## La2PbI2 in R-3m
r2SCAN+rVV10 results
E_f: -1.53 eV per atom

## CrPd8Au2 in C2/m
DFT (r2SCAN) results
E_f: -0.10 eV per atom

## chalcopyrite AgAlS2 in I-42d
BLYP results
E_f: -0.91 eV per atom

## Au2InBS4 in I-4
DFT (r2SCAN) results
E_f: -0.29 eV per atom

## TlCuSnTe3 in P21/m
r2SCAN+rVV10 results
E_f: -0.21 eV per atom

## Ba4CaZn in P4/mmm
DFT (r2SCAN) results
E_f: -0.07 eV per atom

## Ca2Ti6O11N2 in Cm
DFT (r2SCAN) results
E_f: -3.04 eV per atom

## NbMoTe4 in P-3m1
DFT (LDA) results
E_f: -0.35 eV per atom

## hexachlorobenzene (C6Cl6) in P2_1/c
r2SCAN+D3(BJ)-ATM results
E_f: -0.16 eV per atom
observed: formation enthalpy -127.6 kJ/mol (298 K, quoted from CRC Handbook)

## TaN in P63/mmc
DFT (r2SCAN) results
E_f: -1.24 eV per atom
observed: TaN (hexagonal): formation enthalpy -251 kJ/mol (298 K)

## rock-salt hafnium mononitride in Fm-3m
r2SCAN+rVV10 results
E_f: -1.97 eV per atom
observed: formation enthalpy -88.2 kcal/mol (B1, 298 K)

## Li4Ge2S5O in Cm
SevenNet-0 (machine-learned potential) results
E_f: -1.01 eV per atom

## Sm2Te in R-3m
hybrid DFT (HSE06) results
E_f: -0.97 eV per atom

## K2UGeO6 in P4_2/m
DFT (r2SCAN) results
E_f: -2.58 eV per atom

## Rh2O3 in R-3c
MS2 results
E_f: -0.94 eV per atom
observed: Rh2O3 (phase not stated): formation enthalpy -91.5 kcal/mol (298 K)

## Pb3ZrF10 in Cmcm
DFT (r2SCAN) results
E_f: -3.12 eV per atom

## FrP15 in P-1
r2SCAN+rVV10 results
E_f: -0.12 eV per atom

## orthorhombic barium chloride in Pnma
DFT (r2SCAN) results
E_f: -2.94 eV per atom
observed: formation enthalpy -860.1 kJ/mol (298.15 K)

## RbGd(SeO4)2 in C2/m
DFT (r2SCAN) results
E_f: -1.66 eV per atom

## Cs2GdYTe4 in P-3m1
r2SCAN+rVV10 results
E_f: -1.66 eV per atom

## W3Pb in Pm-3n
SCAN results
E_f: 0.87 eV per atom

## MgTa2Ti in P4/mmm
r2SCAN-L results
E_f: 0.18 eV per atom

## FeZn3 in Pm-3m
DFT (r2SCAN) results
E_f: -0.02 eV per atom

## manganese bromide (MnBr2) in P-3
r2SCAN+U+rVV10 results
E_f: -1.24 eV per atom
observed: MnBr2 (hexagonal, P-3m1): formation enthalpy -384.9 kJ/mol (298 K)

## tetragonal LaC2 in I4/mmm
r2SCAN+rVV10 results
E_f: -0.33 eV per atom
observed: formation enthalpy -17 kcal/mol (298 K)

## Ni3AlSn in P-3m1
DFT (r2SCAN) results
E_f: -0.37 eV per atom

## Ba2Au4Ga3Sb in P-4m2
DFT (r2SCAN) results
E_f: -0.63 eV per atom

## Na2TlGaPo4 in I-4
HSE06+D3 results
E_f: -0.34 eV per atom

## Nb4Co in I4/m
hybrid DFT (HSE06) results
E_f: 0.15 eV per atom

## LaTiAl2O6 in P4/mmm
SevenNet-0 (machine-learned potential) results
E_f: -2.83 eV per atom

## Ga2Sn4BiAs in Aem2
DFT (r2SCAN) results
E_f: 0.01 eV per atom

## europium diselenide (EuSe2) in I4/mcm
r2SCAN0 results
E_f: -1.63 eV per atom